PuO(CO3) (P63/mmc) was studied in DFT-r2SCAN, where its hole mass (in the ab plane) equals 4.3 m_e and its hole mass (along c) equals 8.3 m_e.
CsCr2OsO6 (P6_3/mcm, No. 193) was studied in r²SCAN with spin-orbit coupling in second variation, where its orbital moment of the most magnetic atom in r2SCAN equals -0.025 μB.
Within DFT-r2SCAN, VNi4Ru (Cmcm, No. 63) is found to have a nearest neighbours (Ni–Ni) of 2.31 Å and a nearest neighbours (V–Ru) of 2.43 Å.
Within r²SCAN+rVV10, Ca6P3N (R-3, No. 148) (at T = 600 K) is found to have a frequency below which heat is carried in 100 nm grains (50%) of 54 cm-1 and a frequency below which heat is carried in 100 nm grains (90%) of 161 cm-1.
Within r²SCAN+rVV10, C18H10F2N2O (P-1, No. 2) is found to have a mean Bader basin volume (C) of 10.2 Å³, a mean Bader basin volume (H) of 6.4 Å³, a mean Bader basin volume (O) of 13.3 Å³, a mean Bader basin volume (N) of 16.2 Å³ and a mean Bader basin volume (F) of 15.1 Å³.
A praseodymium dopant on a barium site (Pr(Ba)) in BaGeSi3O9 (P-6c2, No. 188) was studied in r²SCAN with HSE06 band edges, where its unpaired electrons outside 4f shells (charge +1) equals 0.00, its unpaired electrons outside 4f shells (charge 0) equals 1 and its unpaired electrons outside 4f shells (charge -1) equals 0.00.
When Cd0.5Zn0.5Se (alloy, F-43m) is measured, the band gap is 2.1 eV (experimental value quoted from Adachi's 2009 compilation). ordered Cd0.5Zn0.5Se (P-4m2, No. 115) was studied in G0W0 with the Wannier-Mott model (from r²SCAN) (remark: with the binding by the Wannier-Mott model), where its calculated optical gap by G0W0 and the Bethe-Salpeter equation equals 2.02 eV and its energy of the lowest direct exciton by G0W0 and the Bethe-Salpeter equation equals 2.02 eV.
amorphous TaBiSiOx (Ta:Bi:Si = 66:21:13) was studied in r²SCAN+rVV10 (remark: a learned potential made the glass), where its density equals 7.153 g/cm³, its Young's modulus equals 76.237 GPa, its mean coordination of the cations equals 5.403, its mean bond length equals 2.001 Å and its formation energy equals -2.758 eV/atom.
Within DFT-r2SCAN, Sr2Pd6AuGe (C2/m) is found to have a unscreened plasma energy of free electrons of 3.67 eV, a least unscreened plasma energy over polarisations of 3.16 eV, a lowest plasmon of 9.00 eV, a sunlight absorbed by an opaque piece of 46 %, a daylight through a 10 nm film of 24 % and a width of hyperbolic range of 0.00 eV.
Ca2BiPtO6 (P2_1/c, No. 14) was studied in DFT-r2SCAN, where its elastic constant (C46) equals 2.7 GPa.
La2ScIr4Si3 (P-4m2, No. 115) was studied in DFT-r2SCAN, where its elastic constant (C11) equals 241 GPa, its elastic constant (C12) equals 131 GPa, its elastic constant (C13) equals 118 GPa, its elastic constant (C33) equals 225 GPa, its elastic constant (C44) equals 62.3 GPa and its elastic constant (C66) equals 82.0 GPa.
Within DFT-r2SCAN, MgPt3(SO4)6 (R3) is found to have a volume of 12.9 Å³ per atom.